| Formula | Symmetry | Case | Method | Remark | Result | experiment |
|---|---|---|---|---|---|---|
| rhombohedral AlGeS | R-3m, rhombohedral | - | r2SCAN+D4 | - | total magnetic moment per atom 0.00 μB/atom | - |
| tetragonal Sr11Os4O24 | I4_1/a, tetragonal | - | r2SCAN | - | total spin moment (SOC included) 0.07 μB per formula unit | - |
| orthorhombic Fe2Ga2Ge3 | C222, orthorhombic | - | r2SCAN | - | D_calc 6.23 g/cm^3; formation energy with respect to competing phases 59 meV per atom; cohesive energy (E_coh) 3.81 eV atom⁻¹; total DOS at the Fermi energy 0.31 per eV per atom | - |
| tetragonal NiAu4Li | P4/mmm, tetragonal | - | LDA | - | density of states within about 0.2 eV of the Fermi energy 0.504 states/eV per atom | - |
| monoclinic BaSrPdO3 | C2/m, monoclinic | - | r2SCAN with spin–orbit coupling | The undoped crystal's own electrons and holes change the coefficient by 10 μV/K or more up to 10¹⁹ per cm³ at 600 K and up to 10²⁰ at 900 K, and the second set's often at heavier doping and lower temperature too. Those values, of which some even have their sign reversed, hang on the gap, and on giving electrons and holes the same relaxation time. r2SCAN usually makes a gap too narrow. HSE06 gives these bands a gap of 2.01 eV | undoped Seebeck coefficient α at 300 K (scattering rate ∝ DOS) -879 μV K⁻¹; undoped Seebeck coefficient α at 600 K (scattering rate ∝ DOS) -504 μV K⁻¹; undoped Seebeck coefficient α at 900 K (scattering rate ∝ DOS) -373 μV K⁻¹ | - |
| LiRhSnO4 | Imma | - | Boltzmann equation in r2SCAN | - | relative coherence contribution to the lattice thermal conductivity at 300 K (BTE, r2SCAN) 1.54 %; ratio of maximum to minimum directional lattice thermal conductivity at 300 K from the Boltzmann transport equation with the r2SCAN functional 1.34; κ_lat along the lowest-conductivity axis (T = 300 K, BTE, r²SCAN) 16.80 W m⁻¹ K⁻¹; average frequency-normalised phonon linewidth at 300 K (Boltzmann transport, r2SCAN) 1.21 %; mean phonon thermal conductivity at 300 K calculated with the r2SCAN functional 19.65 W m⁻¹ K⁻¹ | - |
| tetragonal RbH2PO4 | - | - | r2SCAN | - | electric field gradient (EFG) V_zz at rubidium nuclei -3.01 ×10²¹ V/m²; EFG asymmetry parameter η at the Rb site 0.00; modulus of the rubidium nuclear quadrupole coupling e²Qq/h 9.72 MHz; frequency of the uppermost Rb NQR line 4.86 MHz; electric field gradient (EFG) V_zz at hydrogen nuclei 0.48 ×10²¹ V/m²; EFG asymmetry parameter η at the H site 0.13 | - |
| orthorhombic Ba3In2WO9 | Immm, orthorhombic | - | r2SCAN | without LO-TO splitting | highest Γ-point phonon frequency 833 cm^-1 | - |
| rhombohedral CuRu3O12 | R3c, rhombohedral | - | r2SCAN+U | - | avg. Bader vol. (Cu) 9.2 Å³; avg. Bader vol. (Ru) 11.7 Å³; avg. Bader vol. (O) 17.4 Å³ | - |
| WO3 | P-421m | interstitial Cu | r2SCAN with HSE06 band edges | The perfect crystal gains by a distortion that a defect or a carrier set off in another calculation, so it is probably unstable at 0 K, and these numbers are for the undistorted form | number of singly occupied orbitals in the +3 charge state 0.00; number of singly occupied orbitals in the +2 charge state 1; number of singly occupied orbitals in the +1 charge state 0.00 | - |
| kröhnkite-type Na2Cd(SO4)2·2H2O | - | - | r2SCAN | - | mean Bader effective charge Q_B of Na 0.91 e; mean Bader effective charge Q_B of Cd 1.45 e; mean Bader effective charge Q_B of H 0.65 e; mean Bader effective charge Q_B of S 4.07 e; mean Bader effective charge Q_B of O -1.40 e | - |
| hexagonal MnCoSi | P-62m, hexagonal | - | r2SCAN with spin–orbit coupling | - | magnetization due to electron spin 1.39 T | - |
| orthorhombic YCoSn | Pnma, orthorhombic | - | r2SCAN | - | number of 5p electrons per tin atom in filled states 3.2; barycentre of the filled part of the Sn 5p band referenced to the Fermi energy -2.72 eV | - |
| rhombohedral Ti3NbCN3 | R3m, rhombohedral | - | PBEsol | without LO-TO splitting | highest Γ-point phonon frequency 671 cm^-1 | - |
| Ag2Ru5 | I4/mmm | - | r2SCAN | without LO-TO splitting | highest Γ-point phonon frequency 224 cm^-1 | - |
| Sc3Zn2In | P4/mmm | (101) surface, 9.5 Å film | HSEsol | - | workfunction 3.70 eV | - |
| trigonal MgNb2O6 | P3, trigonal | - | r2SCAN | - | volume 11.2 Å³/atom | MgNb2O6 (Pbcn): volume = 11.31 Å³/atom (diffraction) |
| orthorhombic SnMoGe2 | Pmc2_1, orthorhombic | - | PBEsol | - | density of states within about 0.2 eV of the Fermi energy 0.291 states/eV per atom | - |
| triclinic LiMn11Ge11O33(CO3) | P1, triclinic | - | HSE06 | the magnetic order is undecided | total magnetic moment per atom 0.23 μB/atom | - |
| ZnGa3ON3 | P3m1 | - | HSE06 with spin-orbit coupling where it matters, over all directions | - | average electron effective mass 0.22 m₀ | - |
| tetragonal MnAlSi | P4/nmm, tetragonal | - | PBEsol | - | bulk modulus 151 GPa | - |
| orthorhombic Sc6InS4 | Cmcm, orthorhombic | - | r2SCAN | - | G 50.5 GPa; Young's modulus (Y) 128 GPa; ν 0.27; D_calc 3.98 g/cm^3; bulk modulus B 92.4 GPa; universal elastic anisotropy (A_U) 0.47 | - |
| tetragonal TiSn2O4 | P4_2/mbc, tetragonal | (100) facet, outermost layer Sn (out of SnO2), subsurface 2 O (out of SnO2) and Sn, from the bulk band edges | r2SCAN | - | surface EA 3.26 eV | - |
| CoIrSi | P63/mmc | - | optB88-vdW | - | calculated VBM–CBM gap 0.00 eV | - |
| orthorhombic ordered Ge0.25Si0.75O2 | Cmmm, orthorhombic | - | r2SCAN-L | - | volume 8.2 Å³/atom | - |
| rhombohedral ScNb6Sn5 | R-3m, rhombohedral | Mössbauer hyperfine parameters of 119Sn | r2SCAN | - | ⟨δ⟩ relative to CaSnO3 or SnO2 1.74 mm/s | - |
| B2 YCd | Pm-3m | - | r2SCAN | - | interband imaginary permittivity ε″ at 0.5 eV 3.7; interband imaginary permittivity ε″ at 0.75 eV 2.7; interband imaginary permittivity ε″ at 1 eV 12; interband imaginary permittivity ε″ at 1.25 eV 22; interband imaginary permittivity ε″ at 1.5 eV 19; interband imaginary permittivity ε″ at 2 eV 16 | - |
| orthorhombic Hg2BeTe3 | Cmc2_1, orthorhombic | Li substituting for Hg | HSE06 | - | transition level ε(0/-1) measured from the VBM 0.02 eV; transition level ε(0/-1) measured down from the CBM 1.20 eV | - |
| double perovskite Ca2ScSbO6 | - | Ca-site vacancy, in the growth that favours it most | r2SCAN with HSE06 band edges | further charges may be stable | defect formation energy ΔH_D,q (q = +4, E_F = E_V) 1.82 eV; defect formation energy ΔH_D,q (q = +2, E_F = E_V) 1.89 eV; defect formation energy ΔH_D,q (q = +1, E_F = E_V) 3.23 eV; defect formation energy ΔH_D,q (q = 0, E_F = E_V) 4.50 eV; defect formation energy ΔH_D,q (q = -1, E_F = E_V) 5.20 eV; defect formation energy ΔH_D,q (q = -2, E_F = E_V) 6.73 eV | - |
| monoclinic BaCa2Ga2 | C2/m, monoclinic | - | r2SCAN | - | worst-axis ρ_0λ 44.9 ×10⁻¹⁶ Ω m²; spin polarization of the current 9 % | - |
| trigonal TiNb2O6 | P321, trigonal | - | r2SCAN | - | formation energy -2.92 eV atom⁻¹ | - |
| Na3Ce2AcTe6 | C2/m | - | r2SCAN+rVV10 | - | number of 5s electrons per tellurium atom in filled states 1.7; centroid of the occupied Te 5s PDOS (E_VBM = 0) -10.46 eV; number of 5p electrons per tellurium atom in filled states 4.7; centroid of the occupied Te 5p PDOS (E_VBM = 0) -2.06 eV | - |